DFT results

Au4SnSb [P4mm] was studied in r²SCAN, where its average volume per atom equals 20.8 Å³ per atom. Within SevenNet-l3i5 (machine-learned potential), Sc₂TeS [R3̄m] is found to have an average volume per atom of 21.7 Å³ per atom. Sn₂Zn₃O₇ [Cmc2₁] was studied in HSE06, where its average volume per atom equals 11.1 Å³ per atom. When Mg3BN3 (P63/mmc) is measured, the volume is 12.46 Å³/atom (diffraction). Within r²SCAN, Mg₃BN₃ [P6₃/m] is found to have an average volume per atom of 10.1 Å³ per atom. Within r²SCAN, Al₄In₃As₆Sb [Imm2] is found to have an average volume per atom of 26.0 Å³ per atom. Within r²SCAN, Al₄GaCuW₂ [Pmm2] is found to have an average volume per atom of 14.4 Å³ per atom. TiYSbO₆ [P3̄1c] was studied in r²SCAN, where its average volume per atom equals 12.5 Å³ per atom. Measurements on ZrCo2 (Fd-3m) find a volume of 13.89 Å³/atom (diffraction). C15 ZrCo2 [Fd-3m] was studied in LDA, where its average volume per atom equals 12.8 Å³ per atom.